Calculated properties

## Tl3Dy3HfS8 [R-3m]
r2SCAN+rVV10 results
remark: 4f levels left out
computed band gap: 1.34 eV

## cubic K2LiGaF6 [No. 225], at a pressure of 2.5 GPa
GLLB-SC results
computed band gap: 11.22 eV

## cubic CrCo3 [No. 221], cell parameters taken from CrPd3
r2SCAN results
computed band gap: 0.00 eV

## Rb2ThTe3 [C2/m]
r2SCAN+rVV10 results
computed band gap: 2.37 eV

## CdIn2S4 [Fd-3m], on the r2SCAN structure
G₀W₀@r2SCAN, plus r2SCAN's shift by spin-orbit coupling results
computed band gap: 2.34 eV
lab value: band gap = 2.3 eV (thiospinel, powder, UV-vis/NIR diffuse reflectance)

## tetragonal ordered Mg0.375Hg0.375Zn0.25O [No. 99]
HSE06 results
computed band gap: 0.00 eV

## U2Am3O10 [C2/m]
HSE06 results
computed band gap: 0.09 eV

## monoclinic KScSiSe2S2 [No. 4]
HSEsol results
computed band gap: 2.93 eV

## Cs2GaBSe4 [C2]
HSE06 results
computed band gap: 3.32 eV

## monoclinic CZSiS [No. 7]
DD-r2SCANH with spin-orbit coupling results
computed band gap: 3.31 eV
lab value: Cu2ZnSiS4 (β): optical gap = 3.2 eV (powder, approximate, absorption edge of α/β mixture, diffuse reflectance)

## monoclinic Ag2Au3Sc5O10 [No. 12], start: r²SCAN
GW (G₀W₀@r2SCAN) results
computed band gap: 3.50 eV

## Ce2PmHoN4 [P2/m]
HSE06 results
remark: 4f levels left out
computed band gap: 0.00 eV

## BAl2PSb2 [Imm2]
r2SCAN results
computed band gap: 0.00 eV

## triclinic CoCr2Ti3(PO4)6 [No. 1]
HSE06 results
computed band gap: 1.86 eV

## tetragonal IrRh6In [No. 123], +1.5% uniaxial strain parallel to [001]
r2SCAN+SOC results
computed band gap: 0.00 eV

## orthorhombic VAlF5 [No. 71]
r2SCAN results
computed band gap: 2.33 eV

## monoclinic VWGe4 [No. 12]
LDA results
computed band gap: 0.00 eV

## InAsO4 [P21/c]
DD-r2SCANH with spin-orbit coupling results
computed band gap: 3.38 eV

## triclinic FeCo7Ni2 [No. 2]
r2SCAN results
computed band gap: 0.00 eV

## orthorhombic La2Mg4IrPd [No. 38]
r2SCAN results
computed band gap: 0.00 eV

## orthorhombic KWF6 [No. 71]
HSE06 results
computed band gap: 2.05 eV

## In4Sn3O12 [P-1], no spin
r2SCAN+rVV10 results
computed band gap: 1.88 eV
lab value: In4Sn3O12 (alloy, R-3): optical gap = 3.8 eV (film, UV absorption edge)

## orthorhombic SbNS2Cl6 [No. 71], at a pressure of 1.5 GPa
HSE06+D3 results
computed band gap: 2.69 eV

## Lu2BiSbO6 [R3], +1% biaxial strain in the (0001) plane
MS-B86bl results
remark: doubtful
computed band gap: 3.46 eV

## Li2(NH3)8Te2 [P-1]
HSE06 results
computed band gap: 2.39 eV

## monoclinic Fe4(PO4)3 [No. 9]
r2SCAN+U results
computed band gap: 0.79 eV

## Ca2AgN [R3m]
HSE06 results
computed band gap: 0.00 eV

## orthorhombic Tl2GaBr3 [No. 71]
r2SCAN+rVV10 results
computed band gap: 1.93 eV

## orthorhombic GeOF2 [No. 52]
HSE06 results
computed band gap: 6.19 eV

## trigonal GeIBr [No. 156], (3,3) superlattice
r2SCAN50 results
computed band gap: 4.09 eV

## KAlSe2 [C2/c], on the lattice of KFeSe2
PBEsol results
computed band gap: 2.54 eV

## monoclinic ordered Cs0.5K0.5AsO2 [No. 5], cell parameters taken from CsKSb2O4
HSE06 results
computed band gap: 3.66 eV